First-principles data

Measurements on Na3Sb (P63/mmc) find a standard entropy of 176.2 J/(mol K) (298 K). PET-OMAD-S (machine-learned potential) predicts that hexagonal Na3Sb has a directionally averaged linear coefficient of thermal expansion (CTE) at room temperature of 27.54 ppm/K, an in-plane (⊥ c) coefficient of linear thermal expansion at room temperature of 35.38 ppm/K, a CTE ∥ c at room temperature of 11.86 ppm/K, a macroscopic Grüneisen parameter at room temperature of 1.160, a C_p at room temperature of 99.48 J/(mol K) and an absolute entropy at 298.15 K of 169.88 J/(mol K).
Experimentally, KF (Fm-3m) has a linear thermal expansion coefficient of 30 10⁻⁶/K, a Grüneisen parameter of 1.48 (expansion), a heat capacity of 49 J/(mol K) (300 K) and a standard entropy of 66.6 J/(mol K) (298 K). PET-OMAD-S (machine-learned potential) predicts that B1 KF has a directionally averaged linear coefficient of thermal expansion (CTE) at room temperature of 38.14 ppm/K, a macroscopic Grüneisen parameter at room temperature of 1.712, a C_p at room temperature of 50.18 J/(mol K) and an absolute entropy at 298.15 K of 68.24 J/(mol K).
PET-OMAD-S (machine-learned potential) predicts that LuY2B6 (space group No. 166) has a directionally averaged linear coefficient of thermal expansion (CTE) at room temperature of 11.08 ppm/K, a macroscopic Grüneisen parameter at room temperature of 2.108, a C_p at room temperature of 165.87 J/(mol K) and an absolute entropy at 298.15 K of 150.03 J/(mol K).
PBEsol gives ordered BaTe0.25S0.75 (space group No. 221) a directionally averaged linear coefficient of thermal expansion (CTE) at room temperature of 15.76 ppm/K, a macroscopic Grüneisen parameter at room temperature of 1.670, a C_p at room temperature of 49.70 J/(mol K) and an absolute entropy at 298.15 K of 87.08 J/(mol K).
PBEsol gives Mg4Ag3Au (space group Im-3m) a directionally averaged linear coefficient of thermal expansion (CTE) at room temperature of 20.20 ppm/K, a macroscopic Grüneisen parameter at room temperature of 2.105, a C_p at room temperature of 197.76 J/(mol K) and an absolute entropy at 298.15 K of 304.08 J/(mol K).
PET-OMAD-S (machine-learned potential) gives Zn3BeTe4 (space group No. 215) a directionally averaged linear coefficient of thermal expansion (CTE) at room temperature of 6.628 ppm/K, a macroscopic Grüneisen parameter at room temperature of 0.703, a C_p at room temperature of 186.72 J/(mol K) and an absolute entropy at 298.15 K of 295.68 J/(mol K).
PET-OMAD-S (machine-learned potential) gives PbSn2La (space group No. 123) a directionally averaged linear coefficient of thermal expansion (CTE) at room temperature of 14.53 ppm/K, a macroscopic Grüneisen parameter at room temperature of 1.566, a C_p at room temperature of 100.56 J/(mol K) and an absolute entropy at 298.15 K of 207.12 J/(mol K).
When HfB2 (P6/mmm) is measured, the linear thermal expansion coefficient is 5.5 10⁻⁶/K (ceramic, mean up to the stated temperature), the heat capacity is 49.45 J/(mol K) (AlB2 type) and the standard entropy is 10.2 cal/(mol K) (298 K). PBEsol gives AlB2-type HfB2 (space group No. 191) a directionally averaged linear coefficient of thermal expansion (CTE) at room temperature of 4.684 ppm/K, a macroscopic Grüneisen parameter at room temperature of 1.365, a C_p at room temperature of 48.30 J/(mol K) and an absolute entropy at 298.15 K of 41.34 J/(mol K).
PET-OMAD-S (machine-learned potential) gives B2 HgLu a directionally averaged linear coefficient of thermal expansion (CTE) at room temperature of 17.14 ppm/K, a macroscopic Grüneisen parameter at room temperature of 2.189, a C_p at room temperature of 51.04 J/(mol K) and an absolute entropy at 298.15 K of 107.58 J/(mol K).
As measured, Ba (Im-3m) at ambient pressure has a linear thermal expansion coefficient of 20.6 10⁻⁶/K (298 K, CRC Handbook value), a Grüneisen parameter of 0.9 (298 K, approximate) and a standard entropy of 63 J/(mol K) (298 K). As measured, Ba (bcc, Im-3m) at ambient pressure has a heat capacity of 28.07 J/(mol K) (298 K). LDA predicts that Ba (space group Im-3m) (at 1.5 GPa) has a directionally averaged linear coefficient of thermal expansion (CTE) at room temperature of 2.171 ppm/K, a macroscopic Grüneisen parameter at room temperature of 0.096, a C_p at room temperature of 25.64 J/(mol K) and an absolute entropy at 298.15 K of 61.26 J/(mol K).
When ZnS (F-43m) is measured, the linear thermal expansion coefficient is 6.8 10⁻⁶/K (sphalerite), the Grüneisen parameter is -0.14 (zincblende, low-temperature limit, from thermal expansion), the heat capacity is 11 cal/(mol K) (sphalerite, 298 K) and the standard entropy is 57.7 J/(mol K) (sphalerite, 298.15 K). PBE predicts that zinc-blende ZnS (space group F-43m) has a directionally averaged linear coefficient of thermal expansion (CTE) at room temperature of 7.591 ppm/K, a macroscopic Grüneisen parameter at room temperature of 0.864, a C_p at room temperature of 45.60 J/(mol K) and an absolute entropy at 298.15 K of 60.18 J/(mol K).
PET-OMAD-S (machine-learned potential) gives wolframite-type TaScO4 (space group No. 13) a directionally averaged linear coefficient of thermal expansion (CTE) at room temperature of 4.042 ppm/K, a macroscopic Grüneisen parameter at room temperature of 0.781, a C_p at room temperature of 113.58 J/(mol K) and an absolute entropy at 298.15 K of 108.72 J/(mol K).
As measured, InSb (F-43m) has a linear thermal expansion coefficient of 5.04 10⁻⁶/K (300 K, handbook value), a Grüneisen parameter of 0.56 (high-temperature value, thermal expansion), a heat capacity of 11.82 cal/(mol K) (298 K) and a standard entropy of 87.2 J/(mol K) (298 K). PBEsol gives InSb-I a directionally averaged linear coefficient of thermal expansion (CTE) at room temperature of 5.352 ppm/K, a macroscopic Grüneisen parameter at room temperature of 0.591, a C_p at room temperature of 48.50 J/(mol K) and an absolute entropy at 298.15 K of 88.80 J/(mol K).
PBEsol gives CsCl-type AlRu a directionally averaged linear coefficient of thermal expansion (CTE) at room temperature of 7.826 ppm/K, a macroscopic Grüneisen parameter at room temperature of 1.820, a C_p at room temperature of 45.86 J/(mol K) and an absolute entropy at 298.15 K of 50.96 J/(mol K).
PET-OMAD-S (machine-learned potential) gives B2 AlRh a directionally averaged linear coefficient of thermal expansion (CTE) at room temperature of 9.519 ppm/K, a macroscopic Grüneisen parameter at room temperature of 1.919, a C_p at room temperature of 45.40 J/(mol K) and an absolute entropy at 298.15 K of 50.68 J/(mol K).
In experiments on ZnTe (F-43m), the linear thermal expansion coefficient is 8.2 10⁻⁶/K (300 K), the Grüneisen parameter is 0.07 (zincblende, low-temperature limit, from thermal expansion), the heat capacity is 49.7 J/(mol K) (zincblende, 298 K) and the standard entropy is 78.2 J/(mol K) (298 K). PET-OMAD-S (machine-learned potential) predicts that zinc-blende ZnTe has a directionally averaged linear coefficient of thermal expansion (CTE) at room temperature of 8.354 ppm/K, a macroscopic Grüneisen parameter at room temperature of 0.864, a C_p at room temperature of 48.36 J/(mol K) and an absolute entropy at 298.15 K of 81.62 J/(mol K).